Simulation summary

NbS2 (#160) by PBEsol+DMFT -> electronic heat capacity coefficient γ 5.034 mJ/(mol K²); vs experiment: NbS2 (P63/mmc): Sommerfeld coefficient = 18.39 mJ/(mol K²) (below 10 K, from the heat capacity, on a polycrystal)
CdIn2SiAs4 (#121) by r²SCAN+rVV10 -> vibrational entropy (50 K) 44.0 J/(mol K), vibrational entropy (100 K) 110.4 J/(mol K), vibrational entropy (200 K) 214.4 J/(mol K), vibrational entropy (298 K) 285.6 J/(mol K), vibrational entropy (600 K) 420.0 J/(mol K), vibrational entropy (1000 K) 520.8 J/(mol K)
Y6PSe5 (#12) by r²SCAN -> energy above hull 0.0 meV/atom, cohesive energy 5.44 eV/atom, states at Fermi level 0.39 per eV per atom, unenhanced Sommerfeld coefficient 11.0 mJ/(mol K²), density 5.57 g/cm³
Co4RuGa5 (#123) by r²SCAN -> energy above hull 34 meV/atom, cohesive energy 4.15 eV/atom, states at Fermi level 0.26 per eV per atom, unenhanced Sommerfeld coefficient 6.0 mJ/(mol K²), density 9.41 g/cm³
Li2Cu2F5 (#11) by r²SCAN -> energy above hull 80 meV/atom, cohesive energy 3.95 eV/atom, states at Fermi level 0.12 per eV per atom, unenhanced Sommerfeld coefficient 2.61 mJ/(mol K²), density 4.12 g/cm³
CoCu5 (#12) by PBEsol+DMFT -> electronic heat capacity coefficient γ 26.112 mJ/(mol K²)
SrBON (#167) by a learned potential, harmonic, at constant volume, without any electrons' part, on a structure that the potential relaxed and DFT didn't -> harmonic heat capacity at 298 K by a learned potential 62.8 J/(mol K)
Ni5Cu2Ga2 (#12) by r²SCAN -> energy above hull 81 meV/atom, cohesive energy 4.24 eV/atom, states at Fermi level 0.64 per eV per atom, unenhanced Sommerfeld coefficient 13.59 mJ/(mol K²), density 9.12 g/cm³